Formula; Symmetry; System; Theory; Remark; Result; experiment
C₂H₉NO₆P₂; P-1; hole-type charge carriers; r2SCAN with spin–orbit coupling; -; "Seebeck coefficient at 900 K (doping 1e+18 per cm³) 781 μV/K; Seebeck coefficient at 900 K (doping 1e+19 per cm³) 582 μV/K; Seebeck coefficient at 900 K (doping 1e+20 per cm³) 384 μV/K; Seebeck coefficient at 900 K (doping 1e+21 per cm³) 188 μV/K"; -
Ag₄La₅Sn; P4/mmm; -; r2SCAN; -; volume 28.3 Å³/atom; -
Ba(ClO₃)₂·H₂O; C2/c; negative charge carriers (e⁻); r2SCAN with spin–orbit coupling; -; "Seebeck coefficient at 300 K (doping 1e+18 per cm³) -708 μV/K; Seebeck coefficient at 300 K (doping 1e+19 per cm³) -510 μV/K; Seebeck coefficient at 300 K (doping 1e+20 per cm³) -312 μV/K; Seebeck coefficient at 300 K (doping 1e+21 per cm³) -122 μV/K"; -
La2Zn5Si3; P-4m2; -; r2SCAN; -; "field gradient Vzz (La) 1.73 ×10²¹ V/m²; field gradient's asymmetry (La) 0.76; quadrupole coupling size (La) 8.62 MHz; highest NQR line (La) 1.73 MHz"; -
Ga₂PdRh₄Sc; P4/mmm; -; r2SCAN; -; "plasma frequency 2.85 eV; rms Fermi velocity 2.45 ×10⁵ m/s; resistivity times mean free path 18.0 ×10⁻¹⁶ Ω m²; lowest plasma frequency 2.26 eV; highest plasma frequency 3.11 eV; resistivity times mean free path along best axis 16.4 ×10⁻¹⁶ Ω m²"; -
cubic BaO₃Sn; Pm-3m; hole-type charge carriers; HSE06 with spin–orbit coupling; -; "highest power factor over relaxation time (300 K) 32 ×10¹⁰ W/(m K² s); highest power factor over relaxation time (600 K) 64 ×10¹⁰ W/(m K² s); highest power factor over relaxation time (900 K) 88 ×10¹⁰ W/(m K² s)"; -
Tl₂Fe(SO₄)₂·6H₂O; P2₁/c; -; r2SCAN+U and HSE06; -; highest polar longitudinal frequency 3531 cm-1; -
GdKSeTe; R3m; -; r2SCAN+rVV10; -; distance to the next valence band of its spin 0.00 eV; -
O₈Sr₆Zr; Fm-3m; O self-interstitial, growth conditions giving the lowest defect formation energy; r2SCAN with HSE06 band edges; -; formation energy with Fermi level in mid gap 1.31 eV; -
Al₂O₆Sr₃; P2₁/c; -; r2SCAN+rVV10; -; "density 4.02 g/cm³; energy above competing phases 48 meV/atom; cohesive energy 5.98 eV/atom"; -
Au₂La₃Pd₇; R-3m; -; r2SCAN; -; "colour CIELAB (L*) 79; colour CIELAB (a*) 0.00; colour CIELAB (b*) 1; colour CIELAB (C*) 1"; -
Ba4Y2Cu6O13; Pmmm; (011) surface, ending in Ba over CuO2 (out of CuO3) and Y; r2SCAN; -; work function 2.77 eV; -
C13H13N3O3; P21; -; r2SCAN+rVV10; -; "mean Bader charge (C) 0.31 e; mean Bader charge (H) 0.21 e; mean Bader charge (O) -1.25 e; mean Bader charge (N) -1.01 e"; -
ordered BaS₀.₅Te₀.₅; R-3m; -; r2SCAN; -; "lowest optical phonon at the zone centre (negative if imaginary) 70.36 cm⁻¹; mean lattice thermal conductivity at 300 K 2.929 W/(m K); lattice thermal conductivity across the c axis at 300 K 2.748 W/(m K); lattice thermal conductivity along the c axis at 300 K 3.289 W/(m K); mean lattice thermal conductivity at 300 K with a single isotope of each element 2.956 W/(m K)"; -
SrCo2GeAs; I4mm; -; r2SCAN; The state that began with all its spins parallel has moments of quite other sizes, and lies 7.8 meV per spin above this order in r2SCAN, which is far less than in the model. So its spins don't follow the model, and none of these values can be relied on; Curie Weiss temperature -270 K; -
Eu2TlIn3; P3m1; -; r2SCAN; -; "resistivity times mean free path along worst axis 133 ×10⁻¹⁶ Ω m²; spin polarisation of current 33 %"; -
IrMnRhW; Pmmm; -; r2SCAN; -; "absorption of a small sphere in water (400 to 700 nm) 7.0 μm²/μm³; absorption of a small sphere in water (700 to 1350 nm) 3.6 μm²/μm³"; -
Er2CuAl; P4/mmm; (110) surface; RPBE; -; adsorption energy of N by RPBE -1.59 eV; -
CuGa₂Sc₂; P4/mbm; -; r2SCAN; -; "electrons per atom (filled shells, Ga 4p) 2.6; band centre from the Fermi level (filled shells, Ga 4p) -2.38 eV"; -
Ba₂MnO₆Ti; R-3m; -; r2SCAN+U and HSE06; -; "strongest infrared line 267 cm-1; strongest infrared line's intensity 4712 km/mol; total infrared intensity 14166 km/mol; highest polar longitudinal frequency 723 cm-1"; -
C16 NiZr₂; I4/mcm; -; rVV10; -; "elastic constant C33 160 GPa; elastic constant C44 24.1 GPa; elastic constant C66 9.7 GPa"; C33 144.8 GPa (single crystal, 293 K), C44 24 GPa (CuAl2 (C16) type), C66 9.66 GPa (single crystal, 293 K)
ordered Ge₀.₂₅Si₀.₇₅; P-4m2; -; OFR2; -; volume 20.5 Å³/atom; -
C15 Al₂Ce; -; -; vdW-DF2; -; volume 22.3 Å³/atom; volume 21.74 Å³/atom (diffraction)
O₂V; C2/c; at a temperature of 600 K; r2SCAN+U; -; "lattice thermal conductivity within one 100 nm grain (a) 6.1 W/(m K); lattice thermal conductivity within one 100 nm grain (b) 4.5 W/(m K); lattice thermal conductivity within one 100 nm grain (c) 5.8 W/(m K)"; -